Calculated properties

r2SCAN+rVV10 run on Sn2TeSe3 in Pm, at 600 K finished: phonon thermal conductivity (κph) = 2.1 W/m-K, lattice thermal conductivity κl in the absence of isotopic disorder = 2.1 W/m-K, κph with boundary scattering for 100 nm grains = 1.7 W/m-K, lattice contribution to the thermal diffusivity = 1.4 mm²/s, CV per unit volume = 1.47 MJ/(m³ K), Cv-weighted anharmonic phonon linewidth as % of frequency = 4.4
HSE06 hybrid DFT run on rhombohedral Sn2CGe in R3m, rhombohedral finished: volume = 21.9 Å3/atom
r2SCAN meta-GGA run on orthorhombic Cu2AlS3 (031) in Imm2, orthorhombic, terminated by Cu2Al over 3 S finished: workfunction = 5.06 eV
DFT (PBEsol) run on ZrAlZn in I4mm finished: lowest zone-center optical phonon frequency (negative if imaginary) = 146.4 cm^-1
r2SCAN meta-GGA run on cubic Rh2CuV in Fm-3m, cubic (remark: without LO-TO splitting) finished: highest phonon wavenumber at q = 0 (without LO–TO splitting) = 233 cm^-1
r2SCAN+U run on triclinic CaCoP2O7 in P-1, triclinic finished: energy above hull (E_hull) = 5 meV per atom, density = 3.60 g/cm3
r2SCAN meta-GGA run on orthorhombic Co2Al in Cmmm, orthorhombic finished: second-order elastic constant C44 = 151 GPa, second-order elastic constant C55 = 153 GPa, second-order elastic constant C66 = 70.7 GPa
r2SCAN+U run on monoclinic Ba2PaPuO6 in P2_1/c, monoclinic finished: per-atom electron population of the occupied Ba(5p) states = 5.9, occupied Ba 5p band center relative to the valence band maximum = -13.10 eV, per-atom electron population of the occupied Pa(6d) states = 1.6, occupied Pa 6d band center relative to the valence band maximum = -4.80 eV, per-atom electron population of the occupied Pa(5f) states = 1.5, occupied Pa 5f band center relative to the valence band maximum = -3.65 eV
r2SCAN meta-GGA run on tetragonal EuRu2Si2 in I4/mmm, tetragonal finished: interband part of Im ε(ω) at a photon energy of 3 eV = 10, interband part of Im ε(ω) at a photon energy of 5 eV = 9.0
r2SCAN+rVV10 run on Na3PaNp2Se6 in C2/m finished: magnetic moment on the protactinium atom = 1.25 Bohr magnetons, magnetic moment on the neptunium atom = 3.81 Bohr magnetons
DFT-LDA run on tetragonal RhGa2 in P4/mmm, tetragonal finished: density of states N(E) averaged over approximately EF ± 0.2 eV = 0.457 states/eV per atom, average vF = 6.940 10⁵ m/s
HSE06 hybrid DFT run on rocksalt LiI (110), film 8.4 angstroms in thickness finished: calculated Eg (direct) = 4.748 eV; vs experimental value: bulk LiI (Fm-3m): band gap = 5.9 eV
r2SCAN meta-GGA run on rhombohedral Ba6Ga5N in R-3c, rhombohedral finished: shear modulus = 17.4 GPa, modulus of elasticity = 43.6 GPa, transverse contraction ratio = 0.26, density = 5.21 g/cm3, bulk modulus (K) = 29.9 GPa, elastic anisotropy (universal index) = 0.20; vs experimental value: density = 5.21 g/cm³ (trigonal, calculated from X-ray cell)
r2SCAN meta-GGA run on hexagonal Mg2MoB6 (0001) in P6/mmm, hexagonal, terminated by 6 B over Mg2Mo finished: workfunction = 6.54 eV
r2SCAN+rVV10 run on 2H-NbSe2 finished: energy barrier for interlayer sliding = 1.88 meV/Å², interlayer slip barrier (harder-to-shear interface if there are two) = 1.88 meV/Å²
vdW-DF2 run on orthorhombic Cs2MgSn3Se8 in P2_12_12_1, orthorhombic finished: lattice parameter a = 8.161 Å, unit cell dimension b = 13.253 Å, cell parameter along the c axis = 19.326 Å; vs experimental value: a = 7.905, b = 12.766, c = 18.474 Å (293 K, diffraction, on the paper's own axes)